First-principles data

Task: estimate the PBEsol result for BaPdSb (P-6m2).
Answer: lowest optical-branch frequency at the BZ center (negative for an imaginary mode) 68.93 cm^-1 and conduction-electron mean free path at 300 K 5.481 nm

Task: estimate the vdW-DF-C09 result for Cu3Nb2O8 (P-1) (remark: not the ground state).
Answer: largest local spin magnetic moment μ_spin 0.003 μ_B
When it is measured, the ordered moment is 0.89 μB (triclinic, polar helicoidal magnetic phase, powder, for Cu, 1.6 K).

Q: What does r²SCAN + spin-orbit coupling give for hole carriers in Cu2CdGeTe2Se2 (C2) (remark: The undoped crystal's own electrons and holes change the coefficient by 10 μV/K or more up to 10¹⁸ per cm³ at 300 K, up to 10¹⁹ at 600 K and up to 10²⁰ at 900 K, and the second set's often at heavier doping and lower temperature too. Those values, of which some even have their sign reversed, hang on the gap, and on giving electrons and holes the same relaxation time. r2SCAN usually makes a gap too narrow. HSE06 gives these bands a gap of 0.69 eV)?
A: The max. power factor/τ (T = 300 K) is 7.9 ×10¹⁰ W/(m K² s), the max. power factor/τ (T = 600 K) is 28 ×10¹⁰ W/(m K² s) and the max. power factor/τ (T = 900 K) is 51 ×10¹⁰ W/(m K² s).

Task: estimate the r2SCAN result for Zr4CBi2N (P-3m1).
Answer: Zr–N nearest-neighbor distance 2.31 Å, Zr–C nearest-neighbor distance 2.34 Å and Zr–Bi nearest-neighbor distance 3.07 Å